DFT results

Cd4P2Se [P42/nmc] by r²SCAN -> V/N 25.3 Å³/atom
α-CsPbI3 by r2SCAN+rVV10 -> V/N 49.3 Å³/atom; vs experimental value: CsPbI3 (Pnma): volume = 44.51 Å³/atom (295 K, diffraction)